Within r²SCAN, ilmenite potassium metaantimonate is found to have a bulk over shear modulus of 2.08, a longitudinal sound speed of 5.29 km/s, a transverse sound speed of 2.86 km/s, a mean sound speed of 3.19 km/s, a Debye temperature of 382 K and a minimum lattice thermal conductivity of 0.99 W/(m K).
Cu$_4$La$_3$P$_4$O$_2$ (I4/mmm, no. 139) was studied in r²SCAN (remark: metallic, and in good metals electrons carry most of the heat), where its bulk over shear modulus equals 1.93, its longitudinal sound speed equals 5.10 km/s, its transverse sound speed equals 2.82 km/s, its mean sound speed equals 3.15 km/s, its Debye temperature equals 365 K and its minimum lattice thermal conductivity equals 0.91 W/(m K).
Within r²SCAN+rVV10, Bi$_2$RhCa$_2$ (C2/m, no. 12) (remark: metallic, and in good metals electrons carry most of the heat) is found to have a bulk over shear modulus of 2.29, a longitudinal sound speed of 3.30 km/s, a transverse sound speed of 1.73 km/s, a mean sound speed of 1.94 km/s, a Debye temperature of 193 K and a minimum lattice thermal conductivity of 0.42 W/(m K).
Within r²SCAN, AlRuNiMn (F-43m, no. 216) (remark: metallic, and in good metals electrons carry most of the heat) is found to have a bulk over shear modulus of 1.83, a longitudinal sound speed of 6.48 km/s, a transverse sound speed of 3.64 km/s, a mean sound speed of 4.05 km/s, a Debye temperature of 517 K and a minimum lattice thermal conductivity of 1.4 W/(m K).
V2FePt (P4/mmm) was studied in r²SCAN (remark: metallic, and in good metals electrons carry most of the heat), where its bulk over shear modulus equals 2.29, its longitudinal sound speed equals 5.51 km/s, its transverse sound speed equals 2.90 km/s, its mean sound speed equals 3.24 km/s, its Debye temperature equals 410 K and its minimum lattice thermal conductivity equals 1.1 W/(m K).
CoAuO2 (R-3m) was studied in r²SCAN+U, where its bulk over shear modulus equals 2.77, its longitudinal sound speed equals 5.38 km/s, its transverse sound speed equals 2.66 km/s, its mean sound speed equals 2.98 km/s, its Debye temperature equals 399 K and its minimum lattice thermal conductivity equals 1.2 W/(m K).
TiPr$_2$O$_5$ (Pnma, no. 62) was studied in r²SCAN, where its bulk over shear modulus equals 2.35, its longitudinal sound speed equals 6.12 km/s, its transverse sound speed equals 3.19 km/s, its mean sound speed equals 3.56 km/s, its Debye temperature equals 429 K and its minimum lattice thermal conductivity equals 1.1 W/(m K).
C$_8$H$_{24}$N$_2$O$_4$S (P4$_2$/nmc, no. 137) was studied in r²SCAN+rVV10, where its bulk over shear modulus equals 2.54, its longitudinal sound speed equals 4.68 km/s, its transverse sound speed equals 2.38 km/s, its mean sound speed equals 2.66 km/s, its Debye temperature equals 404 K and its minimum lattice thermal conductivity equals 1.4 W/(m K).
Zr6GeAs3P2 (C2/m) was studied in r²SCAN (remark: metallic, and in good metals electrons carry most of the heat), where its bulk over shear modulus equals 1.74, its longitudinal sound speed equals 5.97 km/s, its transverse sound speed equals 3.41 km/s, its mean sound speed equals 3.79 km/s, its Debye temperature equals 417 K and its minimum lattice thermal conductivity equals 0.97 W/(m K).
Ga$_2$PtPdBa (P4/nmm, no. 129) was studied in r²SCAN (remark: metallic, and in good metals electrons carry most of the heat), where its bulk over shear modulus equals 4.76, its longitudinal sound speed equals 3.47 km/s, its transverse sound speed equals 1.41 km/s, its mean sound speed equals 1.59 km/s, its Debye temperature equals 172 K and its minimum lattice thermal conductivity equals 0.46 W/(m K).
SrUO$_8$Se$_2$ (P-1, no. 2) was studied in r²SCAN, where its bulk over shear modulus equals 1.75, its longitudinal sound speed equals 3.36 km/s, its transverse sound speed equals 1.92 km/s, its mean sound speed equals 2.13 km/s, its Debye temperature equals 249 K and its minimum lattice thermal conductivity equals 0.62 W/(m K).
Within r²SCAN, Ba$_8$Ge$_2$P (C2/m, no. 12) (remark: metallic, and in good metals electrons carry most of the heat) is found to have a bulk over shear modulus of 1.53, a longitudinal sound speed of 2.58 km/s, a transverse sound speed of 1.52 km/s, a mean sound speed of 1.69 km/s, a Debye temperature of 144 K and a minimum lattice thermal conductivity of 0.26 W/(m K).
Bi$_3$Pd$_4$ (I4/mmm, no. 139) was studied in r²SCAN (remark: metallic, and in good metals electrons carry most of the heat), where its bulk over shear modulus equals 5.22, its longitudinal sound speed equals 3.32 km/s, its transverse sound speed equals 1.30 km/s, its mean sound speed equals 1.47 km/s, its Debye temperature equals 161 K and its minimum lattice thermal conductivity equals 0.44 W/(m K).
Within r²SCAN+rVV10, BiSnBa$_2$P (P2$_1$/m, no. 11) (remark: metallic, and in good metals electrons carry most of the heat) is found to have a bulk over shear modulus of 4.27, a longitudinal sound speed of 2.57 km/s, a transverse sound speed of 1.08 km/s, a mean sound speed of 1.23 km/s, a Debye temperature of 108 K and a minimum lattice thermal conductivity of 0.23 W/(m K).
wurtzite AlN (P63mc) was studied in r²SCAN, where its bulk over shear modulus equals 1.59, its longitudinal sound speed equals 10.9 km/s, its transverse sound speed equals 6.37 km/s, its mean sound speed equals 7.06 km/s, its Debye temperature equals 963 K and its minimum lattice thermal conductivity equals 2.8 W/(m K). As measured, it has a longitudinal speed of sound of 10400 m/s (single crystal, thickness extensional mode), a transverse speed of sound of 6.396 km/s (single crystal, average of measured single-crystal elastic constants), a mean speed of sound of 7.092 km/s (single crystal, average of measured single-crystal elastic constants) and a Debye temperature of 1150 K (wurtzite).
ordered CaIn$_{0.5}$Ga$_{0.5}$ (P4/mmm, no. 123) was studied in r²SCAN (remark: metallic, and in good metals electrons carry most of the heat), where its bulk over shear modulus equals 1.60, its longitudinal sound speed equals 4.18 km/s, its transverse sound speed equals 2.44 km/s, its mean sound speed equals 2.71 km/s, its Debye temperature equals 271 K and its minimum lattice thermal conductivity equals 0.57 W/(m K).
Within r²SCAN, Al$_3$CuAs$_2$Se$_2$ (P-4m2, no. 115) is found to have a bulk over shear modulus of 2.00, a longitudinal sound speed of 5.40 km/s, a transverse sound speed of 2.96 km/s, a mean sound speed of 3.30 km/s, a Debye temperature of 349 K and a minimum lattice thermal conductivity of 0.80 W/(m K).
SnPF$_7$ (P1, no. 1) was studied in r²SCAN+rVV10, where its bulk over shear modulus equals 1.68, its longitudinal sound speed equals 3.32 km/s, its transverse sound speed equals 1.91 km/s, its mean sound speed equals 2.12 km/s, its Debye temperature equals 274 K and its minimum lattice thermal conductivity equals 0.75 W/(m K).
Within r²SCAN, Cr$_8$MoTa$_3$ (P3m1, no. 156) (remark: metallic, and in good metals electrons carry most of the heat) is found to have a bulk over shear modulus of 3.22, a longitudinal sound speed of 5.86 km/s, a transverse sound speed of 2.75 km/s, a mean sound speed of 3.09 km/s, a Debye temperature of 387 K and a minimum lattice thermal conductivity of 1.1 W/(m K).
Within r²SCAN, Y4Rh4Ga (C2/m) (remark: metallic, and in good metals electrons carry most of the heat) is found to have a bulk over shear modulus of 3.54, a longitudinal sound speed of 4.43 km/s, a transverse sound speed of 2.01 km/s, a mean sound speed of 2.26 km/s, a Debye temperature of 246 K and a minimum lattice thermal conductivity of 0.62 W/(m K).
FeSr$_2$N$_2$ (P-1, no. 2) was studied in r²SCAN, where its bulk over shear modulus equals 2.21, its longitudinal sound speed equals 5.04 km/s, its transverse sound speed equals 2.68 km/s, its mean sound speed equals 2.99 km/s, its Debye temperature equals 337 K and its minimum lattice thermal conductivity equals 0.83 W/(m K).
RuGaF$_6$ (R-3, no. 148) was studied in r²SCAN, where its bulk over shear modulus equals 1.23, its longitudinal sound speed equals 4.46 km/s, its transverse sound speed equals 2.79 km/s, its mean sound speed equals 3.07 km/s, its Debye temperature equals 400 K and its minimum lattice thermal conductivity equals 1.1 W/(m K).
Ag$_3$YLa$_2$ (P4/mmm, no. 123) was studied in r²SCAN (remark: metallic, and in good metals electrons carry most of the heat), where its bulk over shear modulus equals 3.00, its longitudinal sound speed equals 3.45 km/s, its transverse sound speed equals 1.66 km/s, its mean sound speed equals 1.86 km/s, its Debye temperature equals 186 K and its minimum lattice thermal conductivity equals 0.42 W/(m K).
NiFe$_2$Ti$_3$ (P4/mmm, no. 123) was studied in r²SCAN (remark: metallic, and in good metals electrons carry most of the heat), where its bulk over shear modulus equals 2.12, its longitudinal sound speed equals 6.01 km/s, its transverse sound speed equals 3.23 km/s, its mean sound speed equals 3.61 km/s, its Debye temperature equals 454 K and its minimum lattice thermal conductivity equals 1.2 W/(m K).